Computed values

SrZn(OH)4·H2O (space group P-1) / r²SCAN / mean phonon frequency (Sr) 131 cm-1 / mean phonon frequency (Zn) 175 cm-1 / mean phonon frequency (O) 374 cm-1 / mean phonon frequency (H) 1647 cm-1
LaIrSiN (space group P4/nmm), Sb substituting for Ir (Sb_Ir), site fraction 1/8 / HSE / substitution energy 4.1 eV
SrMg2Ag (space group Cmcm) / r²SCAN / shear modulus 17.3 GPa / Young's modulus 44.1 GPa / Poisson ratio 0.27 / density 3.74 g/cm³ / hydrostatic bulk modulus 32.0 GPa / universal anisotropy index 0.95
ZrPd5In4 (space group P4/mmm) / PET-OMat-S (machine-learned potential) / bulk modulus 100 GPa
C-type Y2O3, vacancy–F defect pair (V_O–F_O) / HSE / binding energy (positive if they attract) (F_O(+1) + v_O(+2) → F_O–v_O(+3)) -0.51 eV / binding energy (positive if they attract) (F_O(+1) + v_O(+1) → F_O–v_O(+2)) -0.26 eV / binding energy (positive if they attract) (F_O(+1) + v_O(0) → F_O–v_O(+1)) 0.05 eV / binding energy (positive if they attract) (F_O(0) + v_O(0) → F_O–v_O(0)) 0.13 eV / binding energy (positive if they attract) (F_O(-1) + v_O(-1) → F_O–v_O(-2)) -0.04 eV
RuPt2CuAl8 (space group P422), neutral Pt-site vacancy (V_Pt) (next to 8 Al and 2 Cu), 24-atom supercell, referenced to the pure elements / LAK (remark: doubtful: it includes the strain energy of another functional's geometry) / formation energy 2.8 eV
CaPb2As2 (space group R-3m) / r²SCAN+rVV10 / permittivity at 633 nm (ε1) 19 / permittivity at 633 nm (ε2) 8.4
PuAgGa (space group P-6m2) / r²SCAN / site moments (Pu) 5.11 μB / site moments (Ga) -0.08 μB
LaYRuPd (space group F-43m) / r²SCAN / colour CIELAB (L*) 77 / colour CIELAB (a*) 2 / colour CIELAB (b*) 4 / colour CIELAB (C*) 5
ω-WB2 / r²SCAN / highest phonon frequency 935 cm-1 / mean phonon frequency 480 cm-1 / Debye temperature of the mean phonon frequency 921 K / widest phonon gap 184 cm-1 / zero point energy 89.3 meV/atom / isochoric specific heat at 298 K 0.234 J/(g K)
BiCuIrO5 (space group P-1) / r²SCAN+U / electrons per atom (filled shells, Ir 5d) 6.5 / band centre from the Fermi level (filled shells, Ir 5d) -4.02 eV / electrons per atom (filled shells, O 2p) 4.9 / band centre from the Fermi level (filled shells, O 2p) -4.28 eV
F-43m cadmium telluride (110) with a P-3m1 titanium diselenide (0001) overlayer / r²SCAN+rVV10 with HSE06 band edges (remark: this method failed a lab check: a barrier's change between two metals on one substrate) / electron barrier 1.09 eV / hole barrier 0.20 eV
Ag2HgGeS4 (space group I-42m) / r²SCAN / mean electron effective mass 0.13 m_e
SrAl2O4 (space group P2_1) / RS-DDH / theoretical smallest direct gap 7.602 eV; vs experiment: band gap = 6.5 eV
P6/mmm YCo5(0001) on Cmcm hafnium disilicide (010) / r²SCAN+rVV10 / work of separation 4.68 J/m² / shortest distance across 2.21 Å / contact potential -1.03 eV
Ba3In2Al (space group P2_1/c) / r²SCAN / plasma frequency 1.14 eV / rms Fermi velocity 1.83 ×10⁵ m/s / resistivity times mean free path 74.4 ×10⁻¹⁶ Ω m² / lowest plasma frequency 1.05 eV / highest plasma frequency 1.28 eV / resistivity times mean free path along best axis 58.8 ×10⁻¹⁶ Ω m²